When InNbP2O8 (C2/m) (at 6 GPa) is calculated with r2SCAN, the volume is 13.0 Å³ per atom.
We ran r²SCAN+rVV10 on monoclinic Y$_6$PtTe$_3$Se$_2$ (C2/m) and found that its volume is 26.7 Å³ per atom.
We ran PBEsol on Ge13C (Imm2) and found that its volume is 21.0 Å³ per atom.
When beta-elemental tin (I4$_1$/amd) is calculated with r²SCAN+rVV10, the volume is 27.2 Å³ per atom. When it is measured, the volume is 27.06 Å³/atom (298 K, diffraction).
When AlBN2 (P-4m2) (+0.75% biaxial strain in the (110) plane) is calculated with TM, the volume is 8.1 Å³ per atom.
When tetragonal HgCd$_2$ZnTe$_4$ (mercury cadmium zinc telluride) (I$\bar{4}$) is calculated with r2SCAN, the volume is 33.5 Å³ per atom.
We ran r2SCAN on tetragonal Sr$_2$Rh$_6$P$_5$ (strontium rhodium phosphide) (I4/mmm) and found that its volume is 17.4 Å³ per atom.
When cubic Ni-Al-Pb compound NiAlPb (F$\bar{4}$3m) is calculated with r2SCAN, the volume is 18.4 Å³ per atom.
We ran r2SCAN on tetragonal W-Re-Ga compound W$_2$ReGa (P4/nmm) and found that its volume is 15.1 Å³ per atom.
We ran r²SCAN+rVV10 on monoclinic InSb$_2$Se$_4$Cl (C2/m) and found that its volume is 26.0 Å³ per atom.
When triclinic C$_9$H$_9$NO$_5$S (P$\bar{1}$) is calculated with r²SCAN+rVV10, the volume is 9.2 Å³ per atom.
We ran r2SCAN on In4AlAs2Bi3 (Imm2) and found that its volume is 32.9 Å³ per atom.
When tetragonal Sn$_3$Ge$_3$Se$_5$Te (P4mm) is calculated with HSE06, the volume is 26.0 Å³ per atom.
When LaAlPAs (Cm) is calculated with r2SCAN, the volume is 26.2 Å³ per atom.
When rhombohedral Rb$_3$Sc$_3$PaTe$_8$ (rubidium scandium protactinium telluride) (R$\bar{3}$m) is calculated with r²SCAN+rVV10, the volume is 36.2 Å³ per atom.
We ran r2SCAN on Na2InBiI6 (R3) and found that its volume is 41.9 Å³ per atom.
When tetragonal InAl$_2$P$_3$ (indium aluminum phosphide) (I$\bar{4}$m2) is calculated with GFN1-xTB (tight binding), the volume is 23.1 Å³ per atom.
When triclinic sodium heptafluoroniobate(V) (P$\bar{1}$) (non-spin-polarized) is calculated with r2SCAN, the volume is 12.9 Å³ per atom.
When tetragonal BaAgAsS$_4$ (I$\bar{4}$) is calculated with PBEsol (remark: doubtful: it relaxed to a cell whose proportions differ from the given one's by over 8%), the volume is 28.9 Å³ per atom.
When Na3Ce2PrS6 (C2/m) is calculated with r2SCAN, the volume is 24.9 Å³ per atom.
We ran SevenNet-0 (machine-learned potential) on trigonal Zr$_4$TiMoN$_6$ (zirconium titanium molybdenum nitride) (P3m1) and found that its volume is 11.5 Å³ per atom.
When orthorhombic corrosive sublimate (Cmc2$_1$) is calculated with r²SCAN+D3(BJ) (remark: doubtful), the volume is 27.9 Å³ per atom. In experiments on HgCl2 (Pnma), the volume is 27.37 Å³/atom (diffraction).
We ran rev-vdW-DF2 on monoclinic Ag$_7$PbP$_3$S$_{12}$ (P2$_1$/c) and found that its volume is 21.5 Å³ per atom. When it is measured, the volume is 21.37 Å³/atom (293 K, diffraction).
When trigonal Cs$_3$Sr$_2$PbBr$_9$ (cesium strontium lead bromide) (P$\bar{3}$m1) is calculated with r²SCAN+rVV10, the volume is 41.2 Å³ per atom.